Calculated properties

Te_{Si} in Cu2SiTe3 (Cc) was studied in r²SCAN+rVV10 with HSE06 band edges (remark: further charges may be stable), where its FWHM at 300 K of the luminescence from hole capture by a centre of charge -1 equals 0.18 eV.
Within r²SCAN, lanthanum iridium gallium antimonide (La2Ir4Ga3Sb) (P-4m2) is found to have a mean atoms-in-molecules (AIM) charge on La of 1.67 e, a mean atoms-in-molecules (AIM) charge on Ir of -1.26 e, a mean atoms-in-molecules (AIM) charge on Ga of 0.45 e and a mean atoms-in-molecules (AIM) charge on Sb of 0.37 e.
strontium actinium manganese oxide (Sr3AcMn2O8) (Amm2) was studied in r²SCAN+U, where its rms displacement of Sr along the a axis at 298 K equals 0.082 Å, its b-axis RMS displacement of Sr at 298 K equals 0.082 Å, its rms displacement of Sr along c at 298 K equals 0.066 Å, its rms displacement of Mn along the a axis at 298 K equals 0.061 Å, its b-axis RMS displacement of Mn at 298 K equals 0.061 Å and its rms displacement of Mn along c at 298 K equals 0.062 Å.
Within the study of a defect (r²SCAN, against HSE06's band edges), Cl_{i} in olivine magnesium orthogermanate is found to have an E_form (mid-gap Fermi level, growth conditions favoring the defect) of 5.26 eV and an E_f(Cl_i) at EF = E_VBM + Eg/2 with μ_Cl at its elemental value of 4.06 eV.
Within r²SCAN+SOC, Cd6S4TeSe (Cm) is found to have a harmonic mean of the directional hole effective masses of 0.365 m₀.
Within r²SCAN+rVV10, CeSiI (P-3m1) is found to have a Ce 5d PDOS at EF (states/eV/Ce atom) of 0.31, a Ce 4f PDOS at EF (states/eV/Ce atom) of 0.56, a Si 3p PDOS at EF (states/eV/Si atom) of 0.16 and an I 5p PDOS at EF (states/eV/I atom) of 0.035.
yttrium iron iridium oxide (YFeIrO6) (P-31c) was studied in r²SCAN+U, where its shortest Ir–O distance equals 1.94 Å, its shortest Fe–O distance equals 2.05 Å and its shortest Y–O distance equals 2.23 Å.
Within an estimate of Ce³⁺'s light (r²SCAN+U ΔSCF and a learned potential's force constants), calcium lanthanum gallium oxide (CaLaGa3O7) (Cmm2) is found to have an estimated ΔE_Stokes(Ce³⁺) of 0.35 eV and an estimated spectral width of each of the two luminescence bands of trivalent cerium at 300 K of 241 meV.
Within r²SCAN+U, potassium thallium neptunium oxide (K4TlNp3O12) (Im-3m) is found to have an enthalpy of formation of -2.54 eV atom⁻¹.
The (111) surface of Ir3Si7 (Im-3m) (ending in half a plane of Si over Ir3Si3) was studied in r²SCAN, where its work function equals 4.71 eV.
Within HSE, Zn vacancy in SrZn2Sb2 (P-3m1) is found to have an acceptor level (0/-) above Ev of 0.01 eV, an acceptor level (0/-) below Ec of 0.36 eV, a double acceptor level (-/2-) above Ev of 0.05 eV and a double acceptor level (-/2-) below Ec of 0.33 eV.
Within r²SCAN, barium monofluoride (BaF) (Fddd) is found to have an average self-force constant of Ba of 63 N/m and an average self-force constant of F of 41 N/m.
omega-elemental iron was studied in GGA-PBEsol (remark: doubtful), where its lowest zone-centre optic mode frequency (negative when imaginary) equals 139.6 cm⁻¹.
indium gallium selenide (InGa2Se4) (P-42m) (+1.2% biaxial strain parallel to (100)) was studied in PET-OMat-S (machine-learned potential), where its energy difference ΔE with respect to the unstrained lattice equals 0.364 meV per atom and its mean biaxial stress (tension positive) equals 0.169 GPa.
Within HSE06 with spin–orbit coupling, CsCuZrSe3 (Cmcm) is found to have an intrinsic thermopower at 600 K of 123 μV/K.
intermetallic Hf2Pd9Al (P4/mmm) was studied in r²SCAN, where its Re εr at 633 nm wavelength equals 16 and its optical dielectric constant (imaginary part, 633 nm) equals 38.
ordered In0.25Al0.75As (I212121) was studied in HSE, where its calculated maximum bandgap in the neighbourhood of the Fermi energy equals 2.097 eV and its calculated energy gap between occupied and unoccupied states equals 2.097 eV.
Within r²SCAN, neodymium magnesium nickel hydride (NdMgNi4H7) (F-43m) is found to have a CIELAB lightness L* of 66, a color coordinate a* of 12, a CIELAB b* of 2 and a chroma (C*ab) of 12.
Sr2P2Se6 (P21/c) was studied in r²SCAN+rVV10 and r²SCAN, where its Fröhlich electron-phonon coupling parameter for holes equals 1.96, its polaronic binding energy of a hole equals 39 meV, its hole polaron effective mass equals 1.8 m₀ and its mean energy of the longitudinal polar phonons equals 20 meV.
MgCu4P2 (P42/mnm) was studied in r²SCAN, where its average volume per atom equals 13.5 Å³/atom.
Cu3Au-type Pt3In was studied in r²SCAN, where its centroid of the Pt-projected phonon DOS equals 105 cm⁻¹ and its centroid of the In-projected phonon DOS equals 138 cm⁻¹.
Within r²SCAN, scandium copper selenide (Sc3CuSe) (C2/m) is found to have a mean Bader atomic volume of scandium of 15.4 Å3, a mean Bader atomic volume of copper of 24.6 Å3 and a mean Bader atomic volume of selenium of 28.2 Å3.
Within r²SCAN, RhPS (Pca21) is found to have a shear modulus of 113 GPa, a tensile modulus of 278 GPa, a Poisson's ratio of 0.23, a ρ of 6.06 g/cc, a bulk modulus of elasticity of 170 GPa and a universal elastic anisotropy index of 0.35. When RhPS (pyrite type) is measured, the density is 6.14 g/cm³ (298 K, X-ray density).
tungsten zirconium germanide (WZrGe2) (P-6m2) was studied in GGA-PBEsol, where its lowest zone-centre optic mode frequency (negative when imaginary) equals 113.7 cm⁻¹, its phonon resistivity ρph perpendicular to c at T = 300 K equals 15.84 μΩ·cm, its c-axis electron-phonon resistivity at 300 K equals 34.08 μΩ·cm, its EPC constant λ equals 0.392 and its average distance an electron travels between collisions at 300 K equals 8.344 nm.
Within r²SCAN, a (1 1 0)-oriented skutterudite iridium triphosphide surface (top layer half a layer of P, then 2 P, from the bulk band edges) is found to have a surface electron affinity χ of 4.06 eV.
a (1 0 0)-oriented CH3N5OZn surface (Pbcm) (top layer H, then O, from the bulk band edges) was studied in HSE, where its VBM depth below vacuum equals 5.62 eV.
scandium bismuth sulfide (Sc2BiS) (R-3m) was studied in r²SCAN, where its small-sphere absorption in water over the 400–700 nm range equals 17 μm²/μm³ and its small-sphere absorption in water over the 700–1350 nm range equals 7.5 μm²/μm³.
rubidium zinc nickel chloride (RbZnNiCl6) (C2) was studied in r²SCAN+U+rVV10 shifted to the HSE06 gap, where its refractive index for 589 nm light polarised at an angle of 24° to the a-axis equals 1.58, its refractive index at 21° from [001] at a wavelength of 589 nm equals 1.77 and its refractive index for 589 nm light polarised parallel to the b-axis equals 2.31.
Within r²SCAN+U, double perovskite Ca2CoReO6 is found to have an rms displacement of Ca along the a axis at 298 K of 0.085 Å, a b-axis RMS displacement of Ca at 298 K of 0.082 Å, an rms displacement of Ca along c at 298 K of 0.087 Å, an rms displacement of Co along the a axis at 298 K of 0.073 Å, a b-axis RMS displacement of Co at 298 K of 0.070 Å and an rms displacement of Co along c at 298 K of 0.068 Å.
A (2 0 -1) slab of strontium phosphide (SrP3) (C2/m) (top layer Sr, then Sr and 6 P) was studied in r²SCAN, where its γ_surf equals 0.55 J/m2.
K3Sc3ZrS8 (R-3m) was studied in r²SCAN, where its shortest Zr–S distance equals 2.59 Å, its shortest Sc–S distance equals 2.60 Å and its shortest K–S distance equals 3.15 Å.
Within r²SCAN+U+rVV10, magnesium nickel iodide (MgNiI4) (P2/m) is found to have an average volume per atom of 32.1 Å³/atom.